First-principles data

rubidium potassium technetium chloride (RbKTcCl6) (space group P-31c, No. 163)
functional: r2SCAN+rVV10 shifted to the HSE06 gap
refractive index at 589 nm (across c): 1.81
refractive index at 589 nm (along c): 1.82

CsSCN (space group Pnma), (100) surface, ending in S over CsC
functional: r2SCAN+rVV10
surface energy: 0.2 J/m2

Y-Ni-Zn compound Y2NiZn (space group P21/m, No. 11), under uniaxial strain of -1.6% in the [001] direction
functional: PBEsol
volume: 21 Å³/atom

Ti-W-Pt-Al compound TiWPtAl3 (space group Amm2, No. 38), under uniaxial strain of -2% in the [010] direction
functional: r2SCAN
remark: without LO-TO splitting
highest zone-center phonon: 381 cm-1

BeGeN2 (space group Pna21)
functional: r2SCAN
distance to the next valence band: 0.00 eV

Re2TiS4Se2 (space group P3m1, No. 156), at 2 gigapascals
functional: optB88-vdW
theoretical band gap: 0.0 eV

Ru-Ir-Zn compound RuIr2Zn (space group P4/mmm, No. 123)
functional: r2SCAN
field gradient Vzz (Ru): -4.20 ×10²¹ V/m²
field gradient's asymmetry (Ru): 0.00
quadrupole coupling size (Ru): 46.8 MHz
highest NQR line (Ru): 14.0 MHz
field gradient Vzz (Zn): -2.58 ×10²¹ V/m²
field gradient's asymmetry (Zn): 0.00

ordered AgAlTe0.5Se1.5 (space group C2, No. 5)
functional: r2SCAN with spin–orbit coupling
undoped Seebeck coefficient with scattering by density of states (900 K): -904 μV/K

ordered LaGa0.5Al3.5 (space group P4mm, No. 99)
functional: r2SCAN
plasma frequency: 4.75 eV
rms Fermi velocity: 6.23 ×10⁵ m/s
resistivity times mean free path: 14.6 ×10⁻¹⁶ Ω m²
lowest plasma frequency: 4.52 eV
highest plasma frequency: 5.17 eV
resistivity times mean free path along best axis: 11.9 ×10⁻¹⁶ Ω m²

Mn-Co compound MnCo (space group Pmma, No. 51), (001) biaxial strain, ε = +0.5%
functional: HSEsol
volume: 10 Å³/atom

La-Co-Ga compound La2Co2Ga (space group Immm, No. 71)
functional: r2SCAN
shear modulus: 14.4 GPa
Young's modulus: 39.9 GPa
Poisson ratio: 0.38
density: 7.39 g/cm³
hydrostatic bulk modulus: 55.5 GPa
universal anisotropy index: 2.6

wolframite-type NbScO4 (space group P2/c, No. 13)
functional: r2SCAN
lowest optical phonon at the zone centre (negative if imaginary): 140.1 cm⁻¹
mean lattice thermal conductivity at 300 K: 8.212 W/(m K)
mean lattice thermal conductivity at 300 K with a single isotope of each element: 8.216 W/(m K)

strontium silver germanide (SrAg4Ge2) (space group Cmmm, No. 65)
functional: r2SCAN
formation energy: -0.2 eV/atom

strontium gallium tantalum oxide (Sr2GaTaO6) (space group I4/m, No. 87)
functional: HSE06
volume: 12 Å³/atom
experimental value: volume = 12.27 Å³/atom (298 K, diffraction)

palladium gold telluride (PdAuTe4) (space group P2/m, No. 10)
functional: r2SCAN
density: 8.38 g/cm³
energy above competing phases: 3 meV/atom
cohesive energy: 2.97 eV/atom
states at Fermi level: 0.47 per eV per atom

Ta-V-Al compound TaV2Al4 (space group I4/mmm, No. 139)
functional: r2SCAN
colour CIELAB (L*): 77
colour CIELAB (a*): -3
colour CIELAB (b*): 4
colour CIELAB (C*): 5